DFT results

Q: What does r2SCAN+rVV10 with HSE06 band edges give for C2221 Y3TaO7(010) on Immm LiC(011)?
A: The valence-band offset (Y3TaO7 minus LiC) is 0.351 eV and the conduction-band offset (Y3TaO7 minus LiC) is 0.773 eV.

Q: What does GGA-PBEsol give for CdTiTeO6 (space group P-31c)?
A: The average volume per atom is 12 Å³/atom.

Q: What does r²SCAN give for La2GeSi2 (space group C2/m)?
A: The bare plasma frequency ωpl is 2.46 eV, the √⟨v_F²⟩ is 3.56 ×10⁵ m/s, the λ × ρ0 is 31.2 ×10⁻¹⁶ Ω m², the min. plasma freq. is 2.29 eV, the maximum Drude plasma frequency is 2.75 eV and the ρ × λ (best axis) is 24.8 ×10⁻¹⁶ Ω m².

Task: estimate the r²SCAN result for Zr2AuSb3 (space group P-4m2).
Answer: (ρλ)_max (worst transport axis) 43.7 ×10⁻¹⁶ Ω m²

In the lab, TiRh (P4/mmm) shows a volume of 14.95 Å³/atom (diffraction).
Task: estimate the r²SCAN result for TiRh (space group P4/mmm).
Answer: average volume per atom 15 Å³/atom

Task: estimate the r2SCAN+rVV10 result for Tl4Ce3NpS8 (space group R-3m).
Answer: mean Tl Bader volume 30.9 Å3, mean Ce Bader volume 20.4 Å3, mean Np Bader volume 21.2 Å3 and mean S Bader volume 30.0 Å3

Q: What does HSE06 with spin–orbit coupling give for electrons in Hf3TiO8 (space group I-42m)?
A: The maximum PF/τ at 300 K is 9.6 ×10¹⁰ W/(m K² s), the maximum PF/τ at 600 K is 16 ×10¹⁰ W/(m K² s) and the maximum PF/τ at 900 K is 18 ×10¹⁰ W/(m K² s).

Task: estimate the r2SCAN, Reuss's bound at 300 K result for Zn3Ta2O8 (space group C2/c).
Answer: r2SCAN Reuss-averaged bulk modulus at 300 K 143.3 GPa

In the lab, unstrained Ga2Se3 (β, Cc) shows a band gap of 2.04 eV (77 K, indirect, electroabsorption).
Q: What does HSE give for gallium sesquiselenide (space group P61) (-0.5% biaxial strain in the (10-10) plane)?
A: The calculated bandgap is 2.0 eV.

Task: estimate the r²SCAN result for BaPt4As6 (space group C2/c) (at 600 K).
Answer: κL 4.4 W m⁻¹ K⁻¹, κ_lat without phonon-isotope scattering 4.4 W m⁻¹ K⁻¹, κ_lat (grain size 100 nm) 2.8 W m⁻¹ K⁻¹, lattice contribution to the thermal diffusivity 2.2 mm²/s, CV 2.03 MJ/(m³ K) and anharmonic phonon line width in % of frequency (heat-capacity-weighted average) 1.0

When Ti2GaN (MAX 211) is measured, the bulk modulus is 189 GPa (anvil cell compression). When Ti2GaN (P63/mmc) is measured, the density is 5.75 g/cm³ (theoretical density from lattice parameters).
Q: What does r²SCAN give for Ti2GaN (space group R3m)?
A: The shear modulus G is 120 GPa, the elastic modulus is 291 GPa, the negative ratio of transverse to axial strain is 0.21, the crystallographic density Dx is 5.77 g cm⁻³, the bulk modulus is 170 GPa and the universal elastic anisotropy (AU) is 0.05.

Q: What does MACE-MPA-0 (machine-learned potential) give for FeBiO4 (space group I41/a) (at 3 GPa) (remark: doubtful: this method may have relaxed the cell to another structure than the given one)?
A: The average volume per atom is 12 Å³/atom.

Task: estimate the r2SCAN+rVV10 result for C34H28O16 (space group P-1).
Answer: density of states effective mass for electrons 4.8 mₑ, NC (300 K) 2.7e+20 cm⁻³, ΔE to next CB 1.16 eV, hole mass 28 mₑ, effective hole mass for density of states calculations 10 mₑ and VB effective density of states at 300 K 8.4e+20 cm⁻³

Task: estimate the r2SCAN+rVV10 result for I41/amd Mo2N(101) on Pmc21 ScAlN2(100) [wurtzite (11-20)] (remark: this method failed a lab check: work of separation).
Answer: ideal work of separation (W_sep) 3.32 J m⁻²

Q: What does r2SCAN+rVV10 give for SiGe(110) [F-43m] covered by AlAs(110) [F-43m]?
A: The ideal work of adhesion is 2.37 J m⁻², the distance between the closest film and substrate atoms is 2.38 Å and the interfacial dipole shift is -0.43 eV.

Q: What does r²SCAN give for Cu2MnAlSe4 (space group I-4)?
A: The 3d-projected electron count per Cu site in the occupied bands is 9.7, the mean energy of the filled copper 3d states measured from the Fermi level is -2.00 eV, the 3d-projected electron count per Mn site in the occupied bands is 5.3, the mean energy of the filled manganese 3d states measured from the Fermi level is -3.09 eV, the 3p-projected electron count per Al site in the occupied bands is 1.7 and the 4p-projected electron count per Se site in the occupied bands is 4.8.

Q: What does r2SCAN+rVV10 give for TeSe (space group P1)?
A: The magnetization M is 0.0 μB/atom.

Q: What does r2SCAN+rVV10 give for MoS2(0001) [P63/mmc] covered by MnPt(101) [P4/mmm]?
A: The shortest nearest-neighbor distance across the interface is 2.43 Å and the interface dipole potential step ΔV is 0.10 eV.

Q: What does r²SCAN give for Sr5Si4 (space group C2/m)?
A: The shear modulus G is 26.4 GPa, the elastic modulus is 64.2 GPa, the negative ratio of transverse to axial strain is 0.21, the crystallographic density Dx is 3.44 g cm⁻³, the bulk modulus is 34.9 GPa and the universal elastic anisotropy (AU) is 1.4.

Task: estimate the r2SCAN with HSE06 band edges result for interstitial zinc (Zn_i) in K2Zn(H2P2O7)2·2H2O (space group P-1) (in the growth that favours it most) (remark: further charges may be stable).
Answer: formation energy at the VBM for charge state +2 -2.90 eV, formation energy at the VBM for charge state +1 0.62 eV and formation energy at the VBM for charge state 0 4.69 eV

Task: estimate the HSE result for BiAsTeSe2 (space group R3m).
Answer: formation enthalpy -0.2 eV atom⁻¹

Q: What does r²SCAN give for AgCd2BO4 (space group I-42m)?
A: The formation enthalpy is -1.4 eV atom⁻¹.

Task: estimate the r2SCAN shifted to the HSE06 gap result for CaU2O7 (space group R-3m).
Answer: optical absorption edge at 1 μm⁻¹ (direct transitions only) 3.62 eV, calculated E_onset − Eg 0.28 eV, optical absorption edge at 10 μm⁻¹ (direct transitions only) 3.62 eV, direct absorption coefficient at 589 nm 0.00 per μm and maximum theoretical PV efficiency for a 0.5-micrometer-thick absorber (direct absorption only) 0.8 %

Task: estimate the r2SCAN+rVV10 result for C6H11NO (space group C2/c).
Answer: elastic constant C46 -1.2 GPa

Q: What does GGA-PBEsol give for Ba2MgH6 (space group Fm-3m)?
A: The minimum optical phonon frequency ω_min at the Γ point (imaginary modes negative) is 99.48 1/cm, the relative permittivity εr (electronic contribution, averaged over directions) is 4.980, the mean long-wavelength refractive index is 2.232 and the signed birefringence (nε − nω) is 0.000.

Q: What does HSE06 with spin–orbit coupling give for electron transport in AgCuHgSnS4 (space group I-4)?
A: The 300 K Seebeck coefficient when doped to 1e+18 carriers per cubic centimeter is -221 uV/K, the 300 K Seebeck coefficient when doped to 1e+19 carriers per cubic centimeter is -78 uV/K and the 300 K Seebeck coefficient when doped to 1e+20 carriers per cubic centimeter is -24 uV/K.

Task: estimate the HSE result for C2H6Te2 (space group C2/c).
Answer: calculated Eg (direct) 2.11 eV, calculated band-gap energy (incl. SOC) 2.10 eV and calculated SOC-corrected minimum direct gap 2.10 eV

Q: What does r²SCAN give for Mg3Ga3Sn (space group Cmmm)?
A: The C_abs/V of a small sphere in water (400–700 nm) is 12 μm²/μm³ and the C_abs/V of a small sphere in water (700–1350 nm) is 1.6 μm²/μm³.

Q: What does r²SCAN give for K2CoPt2S4 (space group C2/m) (remark: the magnetic order is undecided)?
A: The magnetization M is 0.0 μB/atom.

Task: estimate the GGA-PBEsol result for Al2BN2P (space group Imm2).
Answer: calculated bandgap 0.7 eV

Task: estimate the r2SCAN+rVV10 result for the Mo(110)/baddeleyite-type HfO2(−111) interface (remark: this method failed a lab check: a work of adhesion's change between two substrates).
Answer: separation work 1.77 J m⁻², adhesion work (no more than twice the surface energy of the metal) 1.77 J m⁻² and wetting angle 118 °

Q: What does DFT-LDA give for Ti4Pd4Au3 (space group I4/mmm)?
A: The DOS within ~0.4 eV of EF is 0.738 states/eV per atom.